First-principles data

Within r2SCAN+rVV10, C16H13BrO2 (space group P21) is found to have an E_hull of 206 meV/atom, a crystal binding energy relative to isolated atoms of 5.13 eV/atom and a ρ of 1.66 g cm⁻³.
Within DFT-r2SCAN, Cu2TcI6 (space group P21/c) is found to have a ΔHf of -0.21 eV/atom.
MgZn4(Se2O4)(Se2O5)2(SeO3)2 (space group P1) was studied in DFT-r2SCAN, where its Se–O nearest-neighbor distance equals 1.65 angstrom, its Zn–O nearest-neighbor distance equals 1.96 angstrom and its Mg–O nearest-neighbor distance equals 1.99 angstrom.
Within DFT-HSE06, Ga6AlInAs7Sb (space group Cm) is found to have a calculated bandgap of 1.02 eV.
C on O's site next to interstitial Cu in monoclinic HfO2 (space group P21/c) was studied in DFT-r2SCAN (remark: C_O–Cu_i(+7) may not be converged; the host may rearrange around C_O(+6); C_O(+6) may not be converged; a level of C_O–Cu_i may be missing), where its association energy (C_O[6+] + Cu_i[+] -> (C_O–Cu_i)[7+], energy cost of separating the pair) equals -0.23 eV.
ScNaO2 (space group R-3m) was studied in DFT-PBEsol, where its ΔHf equals -2.68 eV/atom.
Within r2SCAN+U, the scandium molybdenum oxide Sc3MoO6 (space group R-3) is found to have a √⟨u_c²⟩ of Sc at 298 K of 0.064 angstrom, a Sc RMS displacement ⊥ c at 298 K of 0.062 angstrom, a √⟨u_c²⟩ of Mo at 298 K of 0.059 angstrom, a Mo RMS displacement ⊥ c at 298 K of 0.056 angstrom, a √⟨u_c²⟩ of O at 298 K of 0.076 angstrom and an O RMS displacement ⊥ c at 298 K of 0.072 angstrom.
Within HSE06 + SOC, holes in half-Heusler YNiBi (space group F-43m) is found to have a Seebeck coefficient (1e+18 cm⁻³ doping, 300 K) of 190 μV K⁻¹, a Seebeck coefficient (1e+19 cm⁻³ doping, 300 K) of 203 μV K⁻¹ and a Seebeck coefficient (1e+20 cm⁻³ doping, 300 K) of 68 μV K⁻¹.
Ti5Mn4Al intermetallic (space group P4/mmm) was studied in DFT-r2SCAN, where its TC equals 632 K, its magnetic transition temperature from mean-field theory (MFT) equals 1050 K and its asymptotic Curie temperature equals 1030 K.
Within DFT-r2SCAN, BaSeO4 (space group P21/c) (at 300 K) is found to have a phonon frequency below which 90% of the heat is carried for a grain size of 100 nm of 387 1/cm.
Within r2SCAN+D3(BJ), CsK2YNb2O8 (space group P-3m1) (remark: doubtful) is found to have a hole conductivity effective mass (directional harmonic mean) of 4.175 m₀.
An atomically thin sheet of nickel oxide NiO2 (two monolayers stacked with a 180° twist, oxygen above oxygen) was studied in rVV10, where its binding energy per unit area between the two layers equals 0.276 J/m^2.
Within PBE0, Mg on B's site next to Mg on B's site in h-BN (space group P63/mmc) (remark: the host may rearrange around Mg_B–Mg_B(+1); Mg_B–Mg_B can rearrange into a lower defect) is found to have a donor level (0/+) above Ev of 1.42 eV.
Within DFT-r2SCAN, Mg2Ru5SiP2 (space group P4/mbm) is found to have an electric field gradient Vzz at P of 1.19 ×10²¹ V/m² and an EFG asymmetry parameter η at the P site of 0.59.
In experiments on W0.5Mo0.5S2 (alloy, P63/mmc), the band gap is 1.4 eV (photoluminescence at ambient conditions). ordered W0.5Mo0.5S2 (space group Pmmn) was studied in HSE06+D3, where its calculated bandgap equals 1.25 eV.
Within DFT-r2SCAN, La7Rh5 (space group C2/m) is found to have an unscreened Drude ħω_p of 2.77 eV, a lowest principal unscreened plasma frequency of 2.62 eV, an energy of the lowest plasmon mode of 10.59 eV, a fraction of incident sunlight absorbed by an opaque specimen of 45 %, a VLT (10 nm film) of 22 % and a hyperbolic bandwidth of 0.00 eV.